First-principles data

## hexagonal PdIn$_{2}$Ga$_{3}$ in P6$_{3}$/mmc
r2SCAN results
formation energy: -0.10 eV per atom

## PbSnSe2 in R3m
HSE06 results
formation energy: -0.49 eV per atom

## cubic SrPd$_{3}$S$_{4}$ in Pm$\bar{3}$n
r2SCAN results
formation energy: -0.92 eV per atom

## Ti5Si2.25Ga0.75 in P63/mcm, random alloy
r2SCAN results
formation energy: -0.72 eV per atom

## tetragonal Hf$_{2}$Zr$_{6}$Pd$_{3}$Ag in P4/mmm
r2SCAN results
formation energy: -0.40 eV per atom

## monoclinic Mg$_{2}$La$_{2}$Ag$_{3}$AuAl$_{2}$ in C2
TM results
formation energy: -0.29 eV per atom

## tetragonal MnCrTa$_{2}$N$_{2}$ in P4mm
r2SCAN results
formation energy: -0.79 eV per atom

## orthorhombic Rb$_{3}$NbPo$_{2}$Se$_{2}$ in Fmm2
r2SCAN+rVV10 results
formation energy: -1.01 eV per atom

## trigonal ReWS$_{3}$Se in P3m1
rVV10 results
formation energy: -0.51 eV per atom

## GdYCF2 in P3m1
r2SCAN results
formation energy: -2.65 eV per atom

## stishovite (SiO$_{2}$) in P4$_{2}$/mnm
MACE-MPA-0 (machine-learned potential) results
formation energy: -2.78 eV per atom
experiment: formation enthalpy = -874.4 kJ/mol (stishovite, 298 K)

## monoclinic Ga$_{2}$IrO$_{5}$ in P2/m
r2SCAN results
formation energy: -1.60 eV per atom

## rhombohedral YOF
r2SCAN+rVV10 results
formation energy: -4.27 eV per atom
experiment: formation enthalpy = -1235 kJ/mol, or -4.266 eV/atom (powder, 298 K, oxide melt drop solution calorimetry)

## tetragonal GeS$_{2}$ in P4$_{2}$/nmc
r2SCAN results
formation energy: -0.36 eV per atom
experiment: GeS2 (phase not stated): formation enthalpy = -0.4332 eV/atom (298 K)

## Be2Si2AsP3 in C2
r2SCAN results
formation energy: -0.41 eV per atom

## triclinic C$_{18}$H$_{22}$N$_{2}$O$_{10}$ in P$\bar{1}$
r2SCAN+rVV10 results
formation energy: -0.50 eV per atom